DFT results

When Ni1 V3 Zr2 (R$\bar{3}$m, No. 166) is calculated with r²SCAN, the formation energy is -0.12 eV per atom.

We ran HSE on Nb1 O6 Sr3 (P2$_1$/c, No. 14) and found that its size of the largest magnetic moment inside any oxygen atomic sphere is 0.26 Bohr magnetons.

When PrRuO4 (P21/c) is calculated with r2SCAN+U (remark: without LO-TO splitting), the highest phonon wavenumber at q = 0 (without LO–TO splitting) is 768 1/cm.

We ran r²SCAN on a vacancy on the Mo sublattice paired with a P-on-S substitution in 2H-MoS$_2$ (P6$_3$/mmc, No. 194) (remark: P_S–v_Mo(-1) can rearrange into a lower defect; P_S–v_Mo can rearrange into a lower defect) and found that its E$_{bind}$ (($\mathrm{P_{S}}$-$\mathrm{V_{Mo}}$)$^{-1}$ from $\mathrm{P_{S}}^{-1}$ + $\mathrm{V_{Mo}}^{0}$, energy released on pairing) is 1.33 eV.

When Ca3 N4 Pu1 (P2/c, No. 13) is calculated with r²SCAN, the average electron effective mass is 13.00 m0.

We ran r2SCANh on MgHgZn2S4 (I-42m) and found that its optical dielectric constant is 5.24, its lowest optical phonon frequency at Γ is 54 1/cm and its wavenumber of the highest vibrational mode at the Brillouin zone center with TO–LO splitting is 402 1/cm.

When P1 Se1 Zr1 (Immm, No. 71) is calculated with r²SCAN, the mean atomic volume is 19.4 Å3/atom.

When Al11 Ru1 Sr1 (C2/m, No. 12) is calculated with r²SCAN, the hyperbolic window width is 0.00 eV and the average interband dielectric loss factor ε″ over the 800–2500 nm band is 65.

We ran GGA-PBEsol on stannite Cu$_2$ZnSnS$_4$ and found that its mean atomic volume is 19.4 Å3/atom. In experiments on Cu2ZnSnS4 (I-4), the volume is 20.02 Å³/atom (293 K, diffraction).

When Zr3Ga5 (Cmcm) is calculated with r²SCAN, the partial DOS of Zr 4d states at E$_F$ per eV and Zr atom is 0.63, the partial DOS of Ga 4s states at E$_F$ per eV and Ga atom is 0.013 and the partial DOS of Ga 4p states at E$_F$ per eV and Ga atom is 0.14.

We ran r²SCAN on La1 Sr2 Zn2 (P4/mbm, No. 127) and found that its resistivity–mean free path product along the worst axis is 25.7 ×10⁻¹⁶ Ω m².

When conduction electrons in Ba2 Ge1 S4 (P2$_1$/m, No. 11) is calculated with HSE06 + spin-orbit coupling, the thermopower S with 1e+18 carriers/cm³ at 900 K is -676 μV K⁻¹, the thermopower S with 1e+19 carriers/cm³ at 900 K is -478 μV K⁻¹, the thermopower S with 1e+20 carriers/cm³ at 900 K is -283 μV K⁻¹ and the thermopower S with 1e+21 carriers/cm³ at 900 K is -114 μV K⁻¹.

We ran PET-MAD-S 1.6 (machine-learned potential) on a neutral N vacancy (next to 1 Mo, 4 Ti and 1 Zr) in Zr2Ti4MoN7 (P-1) (42-atom cell, from the pure elements) and found that its formation energy E$_f$ is 2.03 eV.

We ran r2SCAN + spin-orbit coupling on conduction electrons in Cs1 F7 Sb2 (C2/c, No. 15) and found that its max. power factor/τ (T = 300 K) is 5.5 ×10¹⁰ W/(m K² s), its max. power factor/τ (T = 600 K) is 11 ×10¹⁰ W/(m K² s) and its max. power factor/τ (T = 900 K) is 15 ×10¹⁰ W/(m K² s).

When spinel HgIn$_2$S$_4$ is calculated with rVV10, the formation energy is -0.48 eV per atom.

We ran r²SCAN on Fe3 Ni1 Ti4 (Pmmm, No. 47) and found that its mean Bader charge on titanium atoms is 1.26 e, its mean Bader charge on iron atoms is -1.25 e and its mean Bader charge on nickel atoms is -1.31 e.